Calculated properties

We ran DD-RSH-CAM on Sc_Ca in CaS₄Sc₂ (space group Pnma, #62) and found that its (+/0) CTL above the VBM is 2.37 eV and its (+/0) CTL below the CBM is 0.30 eV.
When Ir₅TiY₄ (space group P4/mmm, #123) is calculated with r²SCAN (remark: metallic, and in good metals electrons carry most of the heat), the Pugh's ratio B/G is 2.60, the compressional wave velocity is 4.39 km s⁻¹, the v_t is 2.21 km s⁻¹, the v_m is 2.48 km s⁻¹, the T_Debye is 277 K and the minimum lattice thermal conductivity is 0.69 W/m-K.
We ran r²SCAN on ordered V₂Ga₀.₅Al₀.₅ (space group P4/mmm, #123) and found that its 400–700 nm absorption cross section per volume of a sphere in water in the small-particle limit is 9.2 μm²/μm³ and its 700–1350 nm absorption cross section per volume of a sphere in water in the small-particle limit is 3.9 μm²/μm³.
We ran r²SCAN on Au₆PdTi (space group C2/m, #12) and found that its d ln μ/d ln V of the magnetic moment μ is 7.79 and its modulus of hydrostatic compression is 158 GPa.
We ran r²SCAN with HSE06 band edges on N_O in orthorhombic-I O₂Zr (on the 8c site with fractional coordinates (0.0, 0.02, 0.74)) (remark: further charges may be stable) and found that its PL band width W(300 K) for electron capture by the 0 state is 0.69 eV.
When AuCu₃In₂ (space group Amm2, #38) is calculated with PBEsol, the lowest q = 0 optical phonon frequency ν_opt (minus sign if imaginary) is 49.80 cm-1, the λ is 0.389 and the average distance an electron travels between collisions at 300 K is 14.18 nm.
We ran r²SCAN with HSE06 band edges on the TiCo₂/Si (111) interface (remark: this method failed its lab check) and found that its barrier height Φ_Bn is 0.56 eV and its barrier height Φ_Bp is 0.56 eV.
When Ag3PS4 (space group P-43n) is calculated with HSE06, the calculated bandgap energy is 1.87 eV. In experiments on Ag3PS4 (Pmn21), the band gap is 2.43 eV (powder, diffuse reflectance).
We ran r²SCAN on AsBaO₆Pd (space group P312, #149) and found that its nearest-neighbour bond length d(As–O) is 1.84 angstrom, its nearest-neighbour bond length d(Pd–O) is 1.97 angstrom and its nearest-neighbour bond length d(Ba–O) is 2.68 angstrom.
We ran LDA on a neutral B interstitial in Mg2ScZn9 (space group C2/m) (36-atom cell) and found that its DOS within ~0.4 eV of E_F is 0.343 states/eV per atom.
When AgCd₂GaSe₄(101) (space group I4̄2m, #121) (outermost layer half a plane of Ag, subsurface Se, from the bulk band edges) is calculated with r²SCAN+rVV10, the E_vac − E_CBM is 4.84 eV.
When TiAl (110) (P4/mmm) on CdAs₂ (100) (I4₁22), lattice match 3 is calculated with r²SCAN+rVV10, the minimum distance across the interface d_min is 2.47 angstrom and the dipole-induced potential shift at the interface is 0.453 eV.
We ran r²SCAN+rVV10 on CeCs₃Se₆Th₂ (space group C2/m, #12) and found that its net magnetization is 0.049 T and its spin polarization P at the Fermi energy is 36 %.
When Br₉Rb₃Sb₂ (space group P3̄m1, #164) is calculated with BEEF-vdW, the ΔH_f is -1.20 eV/atom.
We ran r²SCAN on Va_Ag⁰ in AgCu₅Pd₂ (space group I4/mmm, #139) (periodic cell with 32 atoms) and found that its average outward breathing displacement of the defect's nearest neighbours is -0.073 angstrom and its largest displacement of a host atom is 0.081 angstrom.
When GePd₂Pt (space group P4/mmm, #123) is calculated with r²SCAN, the ħω_p (intraband, unscreened) is 2.31 eV, the lowest of the three principal unscreened plasma energies is 2.22 eV, the lowest plasmon excitation energy is 15.09 eV, the total solar absorptance of an opaque surface is 39 %, the daylight transmittance of a 10 nm film is 9 % and the bandwidth of hyperbolic dispersion is 0.00 eV.
When alpha-O₈P₂Sr₃ is calculated with BLYP, the modulus of elasticity in shear (isotropic) is 29.9 GPa, the isotropic Young's modulus is 79.2 GPa, the orientation-averaged Poisson's ratio is 0.324, the elastic modulus C11 is 121 GPa, the elastic modulus C12 is 60.2 GPa and the elastic modulus C13 is 41.0 GPa.
When O on N's site in Ba2NH (space group R-3m) is calculated with HSE06 (remark: further charges may be stable), the (+/0) CTL above the VBM is 1.98 eV and the (+/0) CTL below the CBM is 0.00 eV.
When O₆SnSr₄(101̄1) (space group R3̄c, #167) (outermost layer Sr, subsurface O, from the bulk band edges) is calculated with HSE06, the E_vac − E_CBM is 0.72 eV.
We ran PBEsol+U on Ca₃CuO₆Rh (space group C2/c, #15) (remark: without LO-TO splitting) and found that its maximum zone-center phonon frequency (no LO-TO splitting) is 637 cm-1.
We ran PBEsol on AuO₆Sb₃ (space group P2/m, #10) (under 5 GPa) and found that its largest O–ligand distance in the first coordination shell is 2.361 angstrom and its change in cell volume is -6.020 %.
When InNbRh₂ (space group I4/mmm, #139) is calculated with r²SCAN, the plasma energy ħω_p is 3.06 eV, the rms Fermi velocity ⟨v_F²⟩^(1/2) is 3.32 ×10⁵ m/s, the interconnect figure of merit ρλ is 20.9 ×10⁻¹⁶ Ω m², the minimum plasma frequency is 2.24 eV, the largest intraband plasma frequency is 4.25 eV and the resistivity scaling figure of merit ρλ for the best axis is 13.1 ×10⁻¹⁶ Ω m².
We ran r²SCAN on RuSb₃Zr₅ (space group P6₃/mcm, #193) and found that its ħω_p (intraband, unscreened) is 2.52 eV, its lowest of the three principal unscreened plasma energies is 2.11 eV, its lowest plasmon excitation energy is 17.23 eV, its total solar absorptance of an opaque surface is 44 %, its daylight transmittance of a 10 nm film is 20 % and its bandwidth of hyperbolic dispersion is 0.00 eV.
When Au2ZnSn (space group P21/m) is calculated with r²SCAN, the principal component of the electric field gradient at the zinc site is -2.64 ×10²¹ V/m², the zinc electric field gradient (EFG) asymmetry parameter is 0.39, the absolute value of the nuclear quadrupole coupling constant of zinc is 7.80 MHz, the highest pure quadrupole resonance frequency of zinc is 2.27 MHz, the principal component of the electric field gradient at the tin site is -6.99 ×10²¹ V/m² and the tin electric field gradient (EFG) asymmetry parameter is 0.21.
When CuCdRhF6 (space group P42nm) is calculated with r²SCAN, the in-plane (ab) hole effective mass is 23 mₑ and the m*_h,∥c is 37 mₑ.
When holes in Sr(SCN)2 (space group C2/c) is calculated with r²SCAN with spin–orbit coupling, the maximum power factor per unit relaxation time (PF/τ) at 300 K is 13 ×10¹⁰ W/(m K² s), the maximum power factor per unit relaxation time (PF/τ) at 600 K is 19 ×10¹⁰ W/(m K² s) and the maximum power factor per unit relaxation time (PF/τ) at 900 K is 22 ×10¹⁰ W/(m K² s).
We ran r²SCAN with spin–orbit coupling on C₃H₂K₂O₅ (space group P2₁/c, #14) and found that its r2SCAN gap with SOC is 5.32 eV.
We ran r²SCAN+rVV10 and r²SCAN on AsBaS₃ (space group P2₁/c, #14) and found that its Fröhlich coupling constant α for electrons is 3.70, its polaron binding energy E_pol (electron) is 89 meV, its valence-band Fröhlich constant is 3.13, its E_b (hole polaron) is 75 meV, its polaron-renormalized hole effective mass is 4.0 mₑ and its average longitudinal optical (LO) phonon energy is 23 meV.
We ran r²SCAN on Ru₃YZr₂ (space group P4/mmm, #123) and found that its CIE 1976 lightness is 74, its CIELAB a* is 5, its b* coordinate in CIELAB colour space is 2 and its chroma (C*_ab) is 6.
When the (110) surface of β-Mg2P2O7 (space group C2/m) (ending in 2 O over Mg) is calculated with r²SCAN, the specific surface energy is 0.59 J/m².
We ran r²SCAN with spin–orbit coupling on C₃₂H₄₀N₂O₄ (space group P1, #1) and found that its energy separation of the spin-split valence bands is 0.00 meV and its conduction-band spin splitting is 0.00 meV.
When Al₄BaRh (space group Pmma, #51) is calculated with r²SCAN, the principal component of the electric field gradient at the barium site is -7.27 ×10²¹ V/m², the barium electric field gradient (EFG) asymmetry parameter is 0.51, the absolute value of the nuclear quadrupole coupling constant of barium is 41.5 MHz, the highest pure quadrupole resonance frequency of barium is 21.6 MHz, the principal component of the electric field gradient at the rhodium site is 3.61 ×10²¹ V/m² and the rhodium electric field gradient (EFG) asymmetry parameter is 0.46.